Calculated properties

We ran r2SCAN+U on LuFe2O4 (space group C2/m) and found that its volume is 12.3 Å³ per atom. As measured, LuFe2O4 (R-3m) has a volume of 12.34 Å³/atom (diffraction). When tetragonal Ba2O8Ti3 (space group #100) is calculated with r²SCAN, the volume is 16.6 Å³ per atom. When tetragonal CuGaGe2P4 (space group #121) is calculated with r2SCAN+rVV10, the volume is 19.2 Å³ per atom. We ran MACE-MPA-0 (machine-learned potential) on orthorhombic GeNaSi5 (space group #36) (remark: doubtful: it relaxed to a cell whose proportions differ from the given one's by over 8%) and found that its volume is 19.8 Å³ per atom. We ran r²SCAN on L12 Pd3V (+0.75% [111] uniaxial strain) (remark: not the ground state) and found that its volume is 14.6 Å³ per atom. As measured, unstrained Pd3V (I4/mmm) has a volume of 14.34 Å³/atom (diffraction). We ran EAM (force field) on Pt2Cu3Au3 (space group P2/c) (2 + 2 superlattice) and found that its volume is 14.5 Å³ per atom. When monoclinic holmium pentaphosphide (HoP5) (space group #11) is calculated with r²SCAN, the volume is 20.2 Å³ per atom. We ran HSE on MgHfN2 (space group P3m1) (-1% biaxial strain in the (11-20) plane) and found that its volume is 12.2 Å³ per atom. When orthorhombic F4GaNa (space group #60) is calculated with r²SCAN, the volume is 12.2 Å³ per atom. We ran LAK on yttrium orthoaluminate perovskite and found that its volume is 10.4 Å³ per atom. In experiments on YAlO3 (P63/mmc), the volume is 12.34 Å³/atom (diffraction). We ran HSE on orthorhombic Ge7O16Ti (space group #71) and found that its volume is 9.4 Å³ per atom. When Hf6Zr2C4N (space group C2/m) is calculated with PET-MAD-S 1.6 (machine-learned potential), the volume is 15.2 Å³ per atom. We ran r²SCAN on tetragonal P2PdTh (space group #119) and found that its volume is 19.8 Å³ per atom. When monoclinic CoHfSi2Zr (space group #12) is calculated with PET-OMat-S (machine-learned potential), the volume is 15.8 Å³ per atom. We ran PET-OMat-S (machine-learned potential) on In5Sb3S3 (space group Pmm2) and found that its volume is 34.6 Å³ per atom. We ran r²SCAN on monoclinic As3Ga3InN (space group #6) and found that its volume is 20.7 Å³ per atom.